As measured, Ni3Ga (Cu3Au type, Pm-3m, Z = 1) is found to have a unit cell volume of 45.73 Å³.

CeVO4 (zircon, I41/amd, 24 atoms per cell, powder x-ray diffraction) was studied experimentally, and its unit cell volume equals 352.9 Å³.

As measured, TmVO4 (tetragonal, I41/amd, 24 atoms per cell) is found to have a unit cell volume of 306.1 Å³.

Li2Ga (Cmcm, 12 atoms per cell, diffraction) was studied experimentally, and its unit cell volume equals 190 Å³.

As measured, W (β, complex cubic, Pm-3n, 8 atoms per cell, 291 K) is found to have a unit cell volume of 128.9 Å³.

As measured, U2TlSe6 (Immm, 18 atoms per cell, 100 K, diffraction) is found to have a unit cell volume of 485.4 Å³.

As measured, LaAgP4O12 (P21/c, Z = 4, diffraction) is found to have a unit cell volume of 972.1 Å³.

CeVGe3 (P63/mmc, 10 atoms per cell, polycrystal, powder X-ray diffraction) was studied experimentally, and its unit cell volume equals 190.7 Å³.

As measured, LaCu5 (D2d, P6/mmm, Z = 1) is found to have a unit cell volume of 95.97 Å³.

As measured, Na5CuSO2 (P4/mmm, Z = 1, diffraction) is found to have a unit cell volume of 169.6 Å³.

As measured, Cr3Si (A15, Pm-3n, Z = 2) is found to have a unit cell volume of 94.57 Å³.

LaAl2 (Fd-3m, 24 atoms per cell, X-ray diffraction) was studied experimentally, and its unit cell volume equals 540.9 Å³.